* titanium hydride (TiH₂) in P4₂/mnm, #136: WC calculated VBM–CBM gap 0.0 eV [experiment: TiH2 (phase not stated): band gap 0 eV (a metal, no gap)]
* In₆Se₅S in Cm, #8, ultrathin sheet, 2-layer: LDA calculated VBM–CBM gap 1.0 eV
* NdTa3S6 in R32: PBE (remark: 4f levels left out) calculated VBM–CBM gap 0.5 eV
* Ni₅Co₄Fe₂Mn in Pmmm, #47, at a pressure of 4 GPa: r2SCAN+rVV10 calculated VBM–CBM gap 0.0 eV
* rhombohedral tungsten disulfide, -1% strain applied along the [0001] axis: LDA calculated VBM–CBM gap 0.8 eV [experiment: unstrained WS2 (3R, R3m): optical gap 2.07 eV]
* KSb₃O₄Cl₂ in Amm2, #38: HSE06 calculated VBM–CBM gap 3.0 eV
* rutile tin dioxide in P4₂/mnm, #136, ε_biax = +1.5% in the (001) plane, all other strains zero: AM05 (remark: doubtful: the gap is so narrow that the bands may be crossed or inverted) calculated VBM–CBM gap 0.1 eV [experiment: SnO2 (P42/mnm): band gap 3.7 eV (n-type)]
* HfRh2Be in Fm-3m: r2SCAN calculated VBM–CBM gap 0.0 eV
* SnMgAg₂Y₂ in P3m1, #156, (2,2) superlattice: AM05 calculated VBM–CBM gap 0.0 eV
* Ga₂NiCoSc₂ in P2₁/m, #11, ISPIN = 1: PBE calculated VBM–CBM gap 0.0 eV
* Y3MnAu5 in R-3: PBE calculated VBM–CBM gap 0.0 eV
* Cs₂Si₂S₅ in P2₁/m, #11: HSEsol calculated VBM–CBM gap 4.4 eV
* germanium telluride (GeTe) in Imm2, #44: optB86b-vdW calculated VBM–CBM gap 0.5 eV [experiment: GeTe (R3m): optical gap 0.8 eV (crystalline, approximate absorption edge, probably Burstein-shifted above the true gap)]
* Sn₂Cd in P6/mmm, #191: r2SCAN calculated VBM–CBM gap 0.0 eV
* NbWC₂ in P6̄m2, #187, same cell size and shape as TaNbC₂: PBE calculated VBM–CBM gap 0.0 eV
* manganese(II) bromide (MnBr₂) in C2/m, #12: r2SCAN+U+rVV10 calculated VBM–CBM gap 3.5 eV [experiment: MnBr2 (P-3m1): band gap 4.4 eV (film, 1 layer, 1.7 K, scanning tunnelling spectroscopy)]
* LuAlCl6 in R3: DD-r2SCANH with spin-orbit coupling calculated VBM–CBM gap 8.0 eV
* WHfSi in P3m1, #156: LDA calculated VBM–CBM gap 0.0 eV
* WLu₂O₆ in P312, #149: HSE06 calculated VBM–CBM gap 4.5 eV
* aluminum antimonide (AlSb), at a pressure of 6 GPa: GLLB-SC calculated VBM–CBM gap 1.8 eV [experiment: AlSb (F-43m) at ambient pressure: band gap 1.65 eV (300 K)]
* carbon (C) in Fd3̄m, #227, at a pressure of 3 GPa: PBE calculated VBM–CBM gap 4.2 eV [experiment: C (diamond, Fd-3m) at ambient pressure: band gap 5.4 eV (298 K)]
* tetragonal lanthanum oxyfluoride: HSE06 calculated VBM–CBM gap 6.4 eV
* LiCu in P4/mmm: PBEsol calculated VBM–CBM gap 0.0 eV
* GaHO₂, ultrathin sheet: PBEsol+D4 calculated VBM–CBM gap 2.7 eV